Computed values

r²SCAN+rVV10 shifted to the HSE06 gap gives Cd2TeS (space group P3m1) a calculated absorption onset relative to the band gap of 0.08 eV, a direct absorption edge (α = 10 μm⁻¹) of 3.21 eV, a direct-transition absorption coefficient α(589 nm) of 3.2 per μm and a maximum theoretical PV efficiency for a 0.5-micrometer-thick absorber (direct absorption only) of 23.7 %. r²SCAN predicts that Sr3CaRhO6 (space group R-3c) has a Sr-site V_zz of -6.22 ×10²¹ V/m², a η_Q(Sr) of 0.52, a magnitude of e²qQ/h at the Sr site of 45.9 MHz, a highest Sr NQR frequency of 7.48 MHz, a Ca-site V_zz of -5.83 ×10²¹ V/m² and a η_Q(Ca) of 0.08. r²SCAN with spin–orbit coupling gives YAgMgTe3 (space group P21/m) (remark: The undoped crystal's own electrons and holes change the coefficient by 10 μV/K or more up to 10¹⁸ per cm³ at 600 K and up to 10¹⁹ at 900 K, and the second set's often at heavier doping and lower temperature too. Those values, of which some even have their sign reversed, hang on the gap, and on giving electrons and holes the same relaxation time. r2SCAN usually makes a gap too narrow. HSE06 gives these bands a gap of 0.89 eV) a Seebeck coefficient α (undoped, direction of maximum σ, T = 300 K) of -836 uV/K, a Seebeck coefficient α (undoped, direction of maximum σ, T = 600 K) of -497 uV/K, a Seebeck coefficient α (undoped, direction of maximum σ, T = 900 K) of -371 uV/K, an intrinsic thermopower along the second most conductive direction at room temperature of 256 uV/K and an intrinsic thermopower along the second most conductive direction at 900 K of -73 uV/K. LDA predicts that TaPtGe (space group P21/m) has a calculated bandgap energy of 0.00 eV. r²SCAN+rVV10 gives C16H16NOP (space group P21) a calculated E_g (direct) of 3.30 eV. r²SCAN predicts that Sc6Rh5Ge (space group Immm) has a CIE L* of 69, a redness (a*) of 10, a CIELAB yellow-blue coordinate b* of 12 and a C* (CIELAB color) of 16. r²SCAN+DMFT at 600 K with a fixed double counting, paramagnetic predicts that ZrTiSi2 (space group Pmn21) has a paramagnetic DMFT band gap of 0.0 eV, a DMFT mass enhancement of 1.08, a Sommerfeld parameter γ per f.u. in dynamical mean-field theory (DMFT) of 2.5 mJ/(mol K²), a largest instantaneous local magnetic moment along one axis from DMFT of 1.61 μB and a largest long-lived local moment along one axis in paramagnetic DMFT of 0.03 μB. HSE06+D3 gives hexagonal GeSb4Te7 a net magnetization of 0.00 μ_B/atom. r²SCAN with HSE06 band edges predicts that an Al-for-Be substitution (AlBe) in ZnBe3Te4 (space group P-43m) (at the chemical potential limit most favorable to the defect) has a defect formation energy at mid-gap of 0.61 eV. r²SCAN+rVV10 with HSE06 band edges predicts that interstitial O in WO(P2O7) (space group C2/m) has a double donor level (+/2+) below E_c of 3.17 eV, a donor level (0/+) above E_v of 1.24 eV, a donor level (0/+) below E_c of 2.36 eV, a transition level (2-/0) above E_v of 2.98 eV and a transition level (2-/0) below E_c of 0.61 eV. r²SCAN predicts that La4Pt3Ag (space group Pmm2) has a volume per atom of 26.1 Å³ per atom. r²SCAN predicts that LaHfIr2Zn (space group I-4m2) has a density of states at the Fermi level of 0.49 per eV per atom. DD-RSH-CAM predicts that Pr4Th6H6Se15 (space group P63/m) (remark: 4f levels left out) has a calculated DD-RSH-CAM band gap of 1.73 eV. r²SCAN+rVV10 predicts that CuCrP2S6 (space group P21/c) has a P_s of 0.0 μC/cm2. r²SCAN predicts that Zn2SiS4 (space group I-42m) has an ε(0) of 8.0. Boltzmann equation in r²SCAN predicts that thortveitite (Sc2Si2O7) (space group C2/m) (temperature: 300) has a directionally averaged lattice thermal conductivity κ_L at room temperature from the r2SCAN phonon BTE of 9.76 W/(m·K), a lattice contribution to the thermal conductivity along the least conducting axis at room temperature, calculated by solving the BTE with the r²SCAN functional of 8.55 W/(m·K), a r2SCAN Boltzmann-transport lattice thermal conductivity anisotropy (highest/lowest direction) at room temperature of 1.26, an average phonon linewidth-to-frequency ratio at room temperature from the Boltzmann transport equation with r2SCAN of 1.77 % and a wave-like tunneling fraction of the lattice thermal conductivity at room temperature from the Boltzmann transport equation with r2SCAN of 4.25 %. When it is measured, the thermal conductivity is 9.3 W/(m K) (polycrystal, 295 K, steady-state thermoreflectance). r²SCAN+DMFT at 600 K with a fixed double counting predicts that Mg4Ti3VN8 (space group R-3m) (double counting: fixed, bands: r2scan, kelvin: 600) has a magnetic-ion character at the poorer band edge in DMFT, set to 0 if gapless or if a wide band determines the gap of 0.00 %. r²SCAN predicts that ScTi3Ir4 (space group P4/mmm) has a volume-normalised absorption cross-section of a small spherical particle in water over 400–700 nm of 9.3 μm²/μm³ and a volume-normalised absorption cross-section of a small spherical particle in water over 700–1350 nm of 4.7 μm²/μm³. vdW-DF predicts that a Se-for-F substitution (SeF) (site 2 of 3) in Ba2F5 (space group Ibam) (substitution level 1/20) (remark: doubtful: it includes the strain energy of another functional's geometry) has an energy of substitution of -0.75 eV. r²SCAN with spin–orbit coupling gives MgTi2Fe8Ga (space group R3m) a spin-only saturation magnetization μ₀M_s of 1.04 T. HSE06 gives a Cl interstitial defect (Cl_i) in Ta28.57O71.43 glass (site mean, ε_F = ε_VBM, chemical potential taken from the total energy of the Cl2 molecule) (remark: this method failed its lab check; a learned potential made the glass) a ΔE_f (charge state +1) of -1.06 eV, a ΔE_f (charge state 0) of 1.59 eV and a ΔE_f (charge state -1) of 3.12 eV. r²SCAN gives schreibersite (Fe2NiP) a volume per atom of 11.1 Å³ per atom. HISS gives InGe2 (space group C2/m) (remark: doubtful) a minimum optical phonon frequency ω_min at the Γ point (imaginary modes negative) of 47.61 cm-1. r²SCAN shifted to the HSE06 gap gives Sr2YTaO6 (space group C2/m) a direct absorption edge (α = 1 μm⁻¹) of 5.67 eV, a calculated absorption onset relative to the band gap of 0.32 eV, a direct absorption edge (α = 10 μm⁻¹) of 5.90 eV, a direct-transition absorption coefficient α(589 nm) of 0.00 per μm and a maximum theoretical PV efficiency for a 0.5-micrometer-thick absorber (direct absorption only) of 0.0 %. r²SCAN predicts that Y3Rh2AgIn3 (space group P-62m) has an EPC constant λ of 0.44, a relative contribution of the three lowest phonon branches to λ of 25 %, a SC transition temperature (Tc) of 0.40 K, a superconducting critical temperature T_c (anisotropic calculation) of 0.39 K, a critical temperature T_c estimated with McMillan's equation of 0.46 K and an Allen–Dynes T_c of 0.47 K. r²SCAN+rVV10 predicts that Ba3EuBr8 (space group I4/mmm) has a volume per atom of 36.2 Å³ per atom. HISS predicts that Hf2ZrGa3 (space group Cmmm) has a volume per atom of 18.3 Å³ per atom. r²SCAN predicts that La6Co13Sb (space group I4/mcm) has a PDOS(E_F) of lanthanum 5d orbitals per eV per atom of La of 0.50, a PDOS(E_F) of lanthanum 4f orbitals per eV per atom of La of 0.059, a PDOS(E_F) of cobalt 3d orbitals per eV per atom of Co of 0.70, a PDOS(E_F) of antimony 5s orbitals per eV per atom of Sb of 0.013 and a PDOS(E_F) of antimony 5p orbitals per eV per atom of Sb of 0.11. r²SCAN+rVV10 with HSE06 band edges predicts that interstitial Se (Se_i) in Mg3Se2S (space group Cc) (at the chemical potential limit most favorable to the defect) (remark: further charges may be stable) has a defect formation energy at mid-gap of 1.75 eV. r²SCAN predicts that KIn2AcBr6 (space group R3) has a r²SCAN bandgap excluding SOC of 3.57 eV. r²SCAN gives Sr2CaPd3O6 (space group Fmmm) a calculated bandgap energy of 1.46 eV. r²SCAN predicts that InB3Sb2As2 (space group Amm2) (ε_biax = -1.5% in the (001) plane) has an a-axis lattice constant of 3.598 Å, a b-axis length of 7.644 Å, a lattice constant c of 11.12 Å, a density of 5.869 g/cm3, an average nearest-neighbour interatomic distance of 2.229 Å and a shortest In–X distance (X in the first shell) of 2.488 Å.